Crystal, Space group, System, Functional, Remark, Result, experiment
Hg3TiS2F6, P-3m1, -, r2SCAN+U+rVV10, -, effective hole mass m_h* along the direction of smallest mass 1.35 m_e; highest hole effective mass in any crystal direction 4.80 m_e; depth of the highest opposite-spin valence state below the valence band maximum 0.00 eV; splitting between the top two valence bands at the VBM 0.19 eV, -
monoclinic In6GaBi2(110) slab, No. 12, 9.3 Å slab, LDA, doubtful: it includes the strain energy of another functional's geometry, E_surf 0.47 J m⁻², -
orthorhombic ZnGaCrO4, No. 74, -, r2SCAN+U, -, bulk modulus B_0 198 GPa, -
ReB2-type RuB2, No. 194, +2% strain applied along the [0001] axis, rev-vdW-DF2, -, atomic volume 9.0 Å³ per atom, unstrained RuB2 (Pmmn): volume 8.97 Å³/atom (diffraction)
monoclinic Ca4Mg3Ir2, No. 12, -, r2SCAN, -, unscreened intraband plasma energy 3.21 eV; smallest principal value of unscreened ħω_p 2.69 eV; position of the lowest plasmon resonance 8.96 eV; −ε′/ε″ (633 nm) 0.53; solar energy absorption of an opaque layer 41 %; luminous transmittance T_lum for a 10 nm thin film 42 %, -
Sc3CuAl7Ge, Pmmm, -, r2SCAN, -, volumetric mass density 3.82 g/cm³; formation energy ΔE_cp relative to the most competing phases 64 meV/atom; E_coh 4.21 eV/atom; electronic density of states at the Fermi level N(E_F) 0.32 per eV per atom, -
TlTbS2, R-3m, -, r2SCAN+rVV10, -, in-plane electron effective mass m*_ab 1.1 m_e; effective mass of electrons along the crystallographic c axis 0.94 m_e, -
rhombohedral Sb4Se3, No. 166, -, r2SCAN + SOC, "The undoped crystal's own electrons and holes change the coefficient by 10 μV/K or more up to 10¹⁹ per cm³ at 300 K, up to 10²⁰ at 600 K and up to 10²⁰ at 900 K, and the second set's often at heavier doping and lower temperature too. Those values, of which some even have their sign reversed, hang on the gap, and on giving electrons and holes the same relaxation time. r2SCAN usually makes a gap too narrow. HSE06 gives these bands a gap of 0.04 eV", "S_a (undoped, 300 K) 36 μV K⁻¹; S_a (undoped, 600 K) 16 μV K⁻¹; Seebeck tensor component S_cc at 300 K without doping 108 μV K⁻¹; Seebeck tensor component S_cc at 600 K without doping 33 μV K⁻¹", -
trigonal CaPdIrO6, No. 163, temperature: 600 K, r2SCAN, -, lattice thermal conductivity along the a axis within a single 100 nm grain 4.8 W m-1 K-1; κ_L along b in a single 100 nm grain 4.8 W m-1 K-1; intragranular κ_lat along the c axis (grain size 100 nm) 1.7 W m-1 K-1, -
monoclinic V9Mo2, No. 12, -, r2SCAN, -, magnetization M 0.08 μB per atom, -
rhombohedral Ca2Cu3Zn, No. 166, -, SevenNet-0 (machine-learned potential), -, formation energy from the elements -0.16 eV/atom, -
orthorhombic SnIrSe(010) slab, No. 61, -, r2SCAN, -, E_surf 1.22 J m⁻², -